Calculated properties

Crystal, Symmetry, Method, Result, experiment
BaYCuS3, Cmcm, HSE06, calculated least direct gap 2.36 eV, -
triclinic CdGe₂O₅, "P1̄, triclinic", HSE06, calculated least direct gap 3.76 eV; calculated band gap with spin-orbit coupling 3.61 eV, -
hexagonal monocalcium aluminate, -, HSE06, calculated least direct gap 5.99 eV; calculated band gap with spin-orbit coupling 5.99 eV, -
rock-salt RbBr, Fm-3m, r2SCAN+rVV10, calculated least direct gap 4.86 eV, band gap 7.7 eV (single crystal)
monoclinic BiIn₃Te₆, "P2₁/m, monoclinic", r2SCAN+rVV10, calculated least direct gap 0.19 eV, -
tetragonal Sr₂InTaO₆, "I4/m, tetragonal", r²SCAN, calculated least direct gap 4.85 eV; calculated band gap with spin-orbit coupling 4.81 eV, "Sr2InTaO6 (P21/c): band gap 3.84 eV (powder, diffuse reflectance)"
rhombohedral HgScCl₃, "R3̄, rhombohedral", HSE06, calculated least direct gap 1.95 eV; calculated band gap with spin-orbit coupling 1.48 eV; calculated least direct gap with spin-orbit coupling 1.96 eV, -
monoclinic C₁₆H₁₄Ag₂CuN₆, "C2/c, monoclinic", HSE06, calculated least direct gap 2.98 eV, -